First-principles data

cubic NbRh2Zn in Fm-3m was studied in r2SCAN, where its enthalpy of formation equals -0.54 eV per atom. In the lab, CoCl2 (R-3m) shows a cohesive energy of 3.42 eV per atom (heats of formation). In the lab, CoCl2 (hexagonal, R-3m) shows a density of 3.36 g/cm³ (298 K). Within r2SCAN+rVV10, CoCl2 in Cmce is found to have a calculated density of 3.46 g/cm^3, an energy above the convex hull of competing phases of -227 meV/atom and a cohesive energy per atom of 3.61 eV per atom. Within PBEsol, Ag2CdMnCl6 in R3 (remark: doubtful) is found to have a hole eff. mass (directional harmonic avg.) of 1.660 m_0. layered LiRhO2 in R-3m was studied in PBEsol, where its stiffness matrix element C33 equals 163.8 GPa, its stiffness matrix element C44 equals 35.35 GPa, its ν_H equals 0.328, its polycrystalline longitudinal elastic wave velocity v_l equals 5.629 km/s, its polycrystalline shear wave velocity equals 2.849 km/s and its Debye temperature (elastic) equals 452.0 K. In the lab, unstrained AlP (F-43m) shows a thermal conductivity of 0.9 W/(cm K) (300 K). In the lab, unstrained AlP (zincblende, F-43m) shows a thermal conductivity of 0.9 W/(cm K). Within PBEsol, zinc-blende AlP in F-43m (biaxially strained by -1.5% in the (001) plane) is found to have a lowest q = 0 optical phonon frequency ν_opt (minus sign if imaginary) of 441.9 1/cm, a direction-averaged lattice contribution to the thermal conductivity at room temperature of 88.53 W/m-K, a lattice contribution to the thermal conductivity normal to the c axis at room temperature of 87.78 W/m-K, a lattice thermal conductivity κ_L along c at room temperature of 90.05 W/m-K and an average lattice thermal conductivity of the isotopically pure crystal at room temperature of 88.53 W/m-K. When ZnTiO3 (R-3) is measured, the density is 5.12 g/cm³ (298 K). Within r2SCAN, LiNbO3-type ZnTiO3 in R3c is found to have a calculated density of 5.22 g/cm^3, an energy above the convex hull of competing phases of 35 meV/atom and a cohesive energy per atom of 5.56 eV per atom. Within PBE+D3(BJ), a 2D slab of monoclinic MoS4Ti in Cm (1 ML) is found to have a cleavage energy of 0.57 J m⁻². tetragonal B2MnO4 in I-4 was studied in r2SCAN+U+rVV10, where its net magnetization equals 0.00 μB/atom. rhombohedral CuO2Rh in R-3m (with the lattice vectors of CuAlO2) was studied in r2SCAN, where its m_e* equals 0.52 m_0. Within r2SCAN+rVV10, tetragonal Cu2HgI4 in I-42m (gap: HSE06, wavelength: 1550, thickness: 500) is found to have a calculated Kane energy E_P of the lowest direct interband transition of 2.21 eV. Within PBE, rhombohedral EuMoN2 in R-3m is found to have a calculated density of 9.30 g/cm^3, an energy above the convex hull of competing phases of 101 meV/atom, a cohesive energy per atom of 5.42 eV per atom and a total density of states (TDOS) at E_F of 0.58 per eV per atom. rhombohedral CaPbS2 in R-3m was studied in r2SCAN, where its calculated density equals 5.16 g/cm^3 and its energy above the convex hull of competing phases equals 22 meV/atom. trigonal Be2CaP2 in P-3m1 was studied in GW (G0W0@PBEsol), where its calculated minimum direct band gap equals 2.498 eV. orthorhombic BiNaS2 in Fdd2 was studied in HSE06+D3, where its enthalpy of formation equals -0.86 eV per atom. hexagonal N3Nb2V in P-62m was studied in r2SCAN, where its enthalpy of formation equals -1.29 eV per atom. When LiHg (Pm-3m) is measured, the volume is 17.76 Å³/atom (diffraction). Within MS2, CsCl-type LiHg in Pm-3m is found to have a volume of 17.4 Å^3/atom. tetragonal LaOSbZn in P4/nmm was studied in HSE06, where its calculated smallest direct gap equals 0.58 eV. Within r2SCAN, rhombohedral IrLi in R3m is found to have an electrical resistivity of a square nanowire 8 nm wide at room temperature (r2SCAN) of 10.0 μΩ cm. Within PBE, tetragonal IrLi4O5 in I4/m is found to have a site magnetic moment (max.) of 0.81 μ_B, a magnetic polarization J of 0.00 T and an energy of the lowest non-ferromagnetic order relative to the ferromagnetic state of -72 meV per magnetic atom. Within LDA, W3Ag in Pm-3m is found to have a density of electronic states g(E) within roughly 0.2 eV on either side of the Fermi level of 0.572 states/eV per atom and a ⟨v_F⟩ of 6.213 10⁵ m/s. tetragonal Br4FNa2Sc in P4/mmm was studied in r2SCAN+rVV10, where its calculated density equals 3.31 g/cm^3 and its cohesive energy per atom equals 3.86 eV per atom. Experiment gives YB2 (P6/mmm) a resistivity of 39 μΩ cm (300 K). Within r2SCAN, AlB2-type YB2 in P6/mmm is found to have an electron-phonon resistivity at 300 K of 14.7 μΩ cm. A 2D slab of monoclinic ordered W0.5Mo0.5STe in Cm (2-layer slab) was studied in r2SCAN+D3(BJ), where its cleavage energy equals 0.64 J m⁻². In experiments on CN2Zn (I-42d), the band gap is 4.32 eV (indirect gap). Within HSE06, tetragonal CN2Zn in I-4m2 is found to have a calculated energy gap of 4.31 eV. rhombohedral ordered Zr0.75Ti0.25N in R-3m was studied in anisotropic Eliashberg theory in PBEsol, where its T_c (aniso. Eliashberg) equals 9.2 K. Within an optimally tuned hybrid (PBE-based), tetragonal Cl4InK in I41/a is found to have a SR exact-exchange weight from optimal tuning of 44.9 % and a mean-square spread of the Wannier orbital chosen for optimal tuning of 1.36 Å². Within r2SCAN, WSe2 doped to 10^18.8 cm⁻³ with arsenic and grown at 1025 °C with the anion chemical potential a fraction 0.25 of the way from the anion-poor to the anion-rich limit (remark: an upper limit) is found to have a log10(compensating charge concentration [cm^-3]) of 12. trigonal ordered ZnS0.5Te0.5 in P3m1 (biaxially strained by +3% in the (0001) plane) was studied in PET-OMat-S (machine-learned potential), where its strain energy equals 13.96 meV/atom and its mean biaxial stress (tension positive) equals 2.890 GPa. Within PBEsol, cubic F6In2Si in Fm-3m is found to have a ν_H of 0.420, a polycrystalline longitudinal elastic wave velocity v_l of 2.639 km/s, a polycrystalline shear wave velocity of 0.982 km/s and a Debye temperature (elastic) of 130.5 K. A (001)-oriented surface of tetragonal KLaO4Sn in P-421m was studied in r2SCAN, where its surface ionization potential equals 4.09 eV. AlB2N2P in P3m1 was studied in PBEsol (remark: without LO-TO splitting), where its ω_max(Γ) equals 1039 1/cm. Within PBEsol, Pb2CdSTe2 in P-3m1 (remark: doubtful: the gap is so narrow that the bands may be inverted) is found to have a m_e* of 0.19 m_0.